Sn12PoS23 [P1]; HSE06+D3; computed electronic band gap: 0.85 eV
Cs2AcNpSe4 [P2/m]; HSE06 hybrid DFT; computed electronic band gap: 1.86 eV
xenotime-type LuPO4; HSE06 hybrid DFT; computed electronic band gap: 8.03 eV; vs expt.: optical gap 8.6 eV (host exciton creation energy)
Ta2NiS5 (tantalum nickel sulfide) [Cmcm]; rev-vdW-DF2; computed electronic band gap: 0.00 eV; vs expt.: band gap 0.3 eV (single crystal, 15 K, electronic Raman scattering)
CuNbO3 [C2/m]; HSE06 hybrid DFT; computed electronic band gap: 2.37 eV; vs expt.: band gap 2.0 eV
Tl2BiNpO8 (thallium bismuth neptunium oxide) [Cmmm]; r2SCAN meta-GGA; computed electronic band gap: 0.00 eV
SrCaMgBiSb [Cmc2_1]; rVV10; computed electronic band gap: 0.33 eV
Pb5SeTe4 [R3m]; HISS; computed electronic band gap: 1.11 eV
LaAgAu2Ga2 [P-3m1]; r2SCAN meta-GGA; computed electronic band gap: 0.00 eV
NbNiGe [I4/mmm]; SOGGA; computed electronic band gap: 0.00 eV
Ca4AsTe2Cl [P2/m]; HSE06 hybrid DFT; computed electronic band gap: 1.70 eV
Sr2Ca2NiFeMo2O12 [P2_1/c]; r2SCAN meta-GGA; computed electronic band gap: 0.00 eV
V4ZrS10 [P-3m1], -3% biaxial strain in the (0001) plane, other dimensions held; rev-vdW-DF2; computed electronic band gap: 0.00 eV
Cu8Ga7AsO16 [C2/m]; r²SCANh; computed electronic band gap: 2.54 eV
Mg2SiO4 [P-3m1], -2.25% uniaxial strain along [1-100]; DFT-LDA; computed electronic band gap: 4.85 eV; vs expt.: unstrained Mg2SiO4 (forsterite, Pnma): band gap 7.8 eV
CsBiGeS4 [P2_1/c]; rVV10; computed electronic band gap: 1.70 eV; vs expt.: CsBiGeS4 (monoclinic): band gap 2.28 eV